Within PBEsol, VTi₂CN₂ in No. 107 is found to have an atomic volume of 9.2 A^3/atom.

Within r2SCAN, AlCsTe₂ in No. 15 is found to have an atomic volume of 42.1 A^3/atom.

Within r2SCAN, TiCaF₆ in No. 225 is found to have an atomic volume of 17.5 A^3/atom. Experimentally, TiCaF6 (R-3m) has a volume of 16.99 Å³/atom (diffraction).

ordered Cd₀.₅Zn₀.₅S in No. 156 was studied in PBEsol, where its atomic volume equals 21.9 A^3/atom.

ScSCl in No. 59 was studied in r²SCAN+rVV10, where its atomic volume equals 23.0 A^3/atom.

Within r2SCAN, V2ReRh9 in R3m is found to have an atomic volume of 13.6 A^3/atom.

Within LDA, CuAl in P63/mmc is found to have an atomic volume of 12.9 A^3/atom. As measured, CuAl (C2/m) has a volume of 14.03 Å³/atom (diffraction).

SrAu4Cd2 in I4/mmm was studied in r2SCAN, where its atomic volume equals 21.1 A^3/atom.